{"formula": "AgW2Se2S2I", "sg": "Pc", "case": "interstitial H", "xc": "r2SCAN+rVV10, against HSE06's band edges", "donor level below the CBM [eV]": 0.28, "acceptor energy level EA measured from the top of the valence band [eV]": 0.94, "deepest defect level measured from the nearest band edge [eV]": 0.28, "ΔE_form(H_i, q = +1) at the VBM [eV]": 0.69}
{"formula": "LaScO3/KNbO3 on KNbO3(001)", "xc": "a dielectric-dependent hybrid+SOC", "remark": "this method failed a lab check: barrier for electrons", "ΔEc (KNbO3 relative to LaScO3) [eV]": -3.20}
{"formula": "Ga6PtNiCo4", "sg": "I4/mmm", "xc": "DFT-LDA", "DOS within ~0.4 eV of EF [states/eV per atom]": 0.472}
{"formula": "Hf2MgRb2Se6", "sg": "C2/m", "xc": "r2SCAN+rVV10", "average electron effective mass [m₀]": 0.77}
{"formula": "ordered AlP0.4As0.6", "sg": "I-4m2", "case": "+2% biaxial strain in the (110) plane", "xc": "DFT-LDA", "total energy per atom referenced to zero strain [meV per atom]": 6.246, "average in-plane stress (tensile positive) [GPa]": 2.293}
{"formula": "BiAu2Y5", "sg": "I4/mcm", "xc": "DFT (r2SCAN)", "average atomic basin volume of yttrium from Bader analysis [Å3]": 19.1, "average atomic basin volume of gold from Bader analysis [Å3]": 36.6, "average atomic basin volume of bismuth from Bader analysis [Å3]": 45.8}
{"formula": "LaZn2", "sg": "Imma", "xc": "DFT (r2SCAN)", "average volume per atom [Å³/atom]": 21.9, "observed": "volume = 23.00 Å³/atom (diffraction)"}
{"formula": "Y2Ba2O5", "sg": "C2/m", "case": "V_O defect, site 2a at 0 0 0", "xc": "hybrid DFT (HSE06)", "remark": "further charges may be stable", "E(2+/+) - E_VBM [eV]": 2.81, "E_CBM - E(2+/+) [eV]": 1.54, "E(+/0) - E_VBM [eV]": 3.77, "donor ionization energy (+/0) [eV]": 0.58}
{"formula": "Ni2Mn", "sg": "I41/amd", "xc": "r2SCAN+DMFT at 600 K with a fixed double counting, paramagnetic, from the conductivity under 0.5 eV", "plasma energy from the DMFT conductivity integrated up to 0.5 eV [eV]": 4.47}
{"formula": "monoclinic HfO2", "sg": "P21/c", "case": "Sn on Hf's site next to interstitial O", "xc": "hybrid DFT (HSE06)", "remark": "the host may rearrange around Sn_Hf–O_i(-4); shallow levels aren't counted", "most negative stable charge state [e]": -4}
{"formula": "AlPt", "sg": "P3m1", "xc": "DFT (r2SCAN)", "DOS within ~0.2 eV of EF [states/eV per atom]": 0.347, "unscreened plasma energy averaged over polarisation directions [eV]": 4.793, "intraband plasma energy for polarisation parallel to the basal plane [eV]": 5.019, "free-carrier plasma energy in the c direction [eV]": 4.307, "direction-averaged resistivity scaling figure of merit (ρ0λ) [10⁻¹⁶ Ω m²]": 14.75, "in-plane ρλ product [10⁻¹⁶ Ω m²]": 13.05}
{"formula": "EuH4P2O8", "sg": "P1", "xc": "r2SCAN+rVV10", "net spin moment [Bohr magnetons per atom]": 0.47}